AgHg3As2Cl3 (C2/c, Z = 12, diffraction) by measurement -> volume of the conventional unit cell 2733 Å³, or 25.30 Å³ per atom
C9H7FO2S (P-1, Z = 2, 293 K, diffraction) by measurement -> volume of the conventional unit cell 445.7 Å³, or 11.14 Å³ per atom
Pr2SnS5 (Pbam, Z = 2, single crystal, 293 K, single-crystal X-ray diffraction) by measurement -> volume of the conventional unit cell 346 Å³, or 21.63 Å³ per atom
BiSc (NaCl type, Fm-3m, 8 atoms per cell) by measurement -> volume of the conventional unit cell 210.6 Å³, or 26.33 Å³ per atom
Li2ZnGe (cubic, F-43m, 16 atoms per cell, single crystal, 173 K, single-crystal X-ray diffraction) by measurement -> volume of the conventional unit cell 228.5 Å³, or 14.28 Å³ per atom
Tm2Ti2O7 (Fd-3m, Z = 8, X-ray diffraction) by measurement -> volume of the conventional unit cell 1016 Å³, or 11.55 Å³ per atom
Mg3Ce (DO3, Fm-3m, 16 atoms per cell) by measurement -> volume of the conventional unit cell 410.2 Å³, or 25.64 Å³ per atom
BAs (F-43m, 8 atoms per cell, diffraction) by measurement -> volume of the conventional unit cell 109 Å³, or 13.63 Å³ per atom
USb (face-centred cubic, Fm-3m, 8 atoms per cell) by measurement -> volume of the conventional unit cell 238.7 Å³, or 29.83 Å³ per atom
PdPb2 (I4/mcm, Z = 4, powder XRD) by measurement -> volume of the conventional unit cell 275.1 Å³, or 22.92 Å³ per atom
TaO (rock-salt, Fm-3m, Z = 4) by measurement -> volume of the conventional unit cell 86.94 Å³, or 10.87 Å³ per atom
Cr (bcc, Im-3m, 2 atoms per cell, 298 K) by measurement -> volume of the conventional unit cell 23.89 Å³, or 11.94 Å³ per atom
K2ThN6O18 (P-3, Z = 3, 110 K, diffraction) by measurement -> volume of the conventional unit cell 1065 Å³, or 13.14 Å³ per atom
Rh (fcc, Fm-3m, 4 atoms per cell) by measurement -> volume of the conventional unit cell 54.01 Å³, or 13.50 Å³ per atom
Pr2O3 (D5_2 type, P-3m1, 5 atoms per cell) by measurement -> volume of the conventional unit cell 77.55 Å³, or 15.51 Å³ per atom
Ti6Co16Si7 (Mg6Cu16Si7 type, Fm-3m, Z = 4) by measurement -> volume of the conventional unit cell 1405 Å³, or 12.11 Å³ per atom
Mg3N2 (bixbyite, Ia-3, Z = 16) by measurement -> volume of the conventional unit cell 989.2 Å³, or 12.37 Å³ per atom
H8C5N6O (P21/c, 80 atoms per cell, 123 K, diffraction) by measurement -> volume of the conventional unit cell 811.5 Å³, or 10.14 Å³ per atom
Au2AlHf (Cu2AlMn type, Fm-3m, 16 atoms per cell, from two-phase alloy of this nominal composition, X-ray powder diffraction) by measurement -> volume of the conventional unit cell 281 Å³, or 17.56 Å³ per atom
YbB6 (CaB6 type, Pm-3m, 7 atoms per cell, 300 K) by measurement -> volume of the conventional unit cell 71.36 Å³, or 10.19 Å³ per atom
MnC5N8H6 (Fdd2, Z = 16, 103 K, diffraction) by measurement -> volume of the conventional unit cell 3605 Å³, or 11.26 Å³ per atom
H5C3NO (P212121, Z = 8, 200 K, diffraction) by measurement -> volume of the conventional unit cell 667 Å³, or 8.34 Å³ per atom
Rb2LiDyBr6 (I4/mmm, 20 atoms per cell, diffraction) by measurement -> volume of the conventional unit cell 653.9 Å³, or 32.70 Å³ per atom
C7H7N3O2S (P-1, Z = 2, 294 K, diffraction) by measurement -> volume of the conventional unit cell 444.6 Å³, or 11.12 Å³ per atom
Co3B7IO13 (Pca21, 96 atoms per cell, diffraction) by measurement -> volume of the conventional unit cell 893.4 Å³, or 9.31 Å³ per atom
Co2FeGe (Heusler, Fm-3m, 16 atoms per cell) by measurement -> volume of the conventional unit cell 188.9 Å³, or 11.81 Å³ per atom
NaScF4 (P31, 108 atoms per cell, 293 K, diffraction) by measurement -> volume of the conventional unit cell 1350 Å³, or 12.50 Å³ per atom
BaTiO3 (Amm2, Z = 2, neutron diffraction) by measurement -> volume of the conventional unit cell 128.7 Å³, or 12.87 Å³ per atom
BaCo2Al9 (P6/mmm, 12 atoms per cell) by measurement -> volume of the conventional unit cell 213.5 Å³, or 17.79 Å³ per atom
DyNi4Au (MgSnCu4 type, F-43m, Z = 4, X-ray diffraction) by measurement -> volume of the conventional unit cell 350.7 Å³, or 14.61 Å³ per atom
GeO2 (tetragonal, P42/mnm, Z = 2) by measurement -> volume of the conventional unit cell 55.33 Å³, or 9.22 Å³ per atom
Sc2Cd3Ge3O12 (Ia-3d, Z = 8, diffraction) by measurement -> volume of the conventional unit cell 1934 Å³, or 12.08 Å³ per atom